Measured properties

Task: give the experimental result for TaCo2 (MgCu2 type (C15), Fd-3m, 24 atoms per cell).
Answer: cell volume V 303.5 Å³, or 12.64 Å³ per atom

Q: What cell volume V has been measured for Ag3PS4 (Pmn21, 16 atoms per cell, single crystal, 296 K, single-crystal XRD)?
A: 340.1 Å³, or 21.26 Å³ per atom.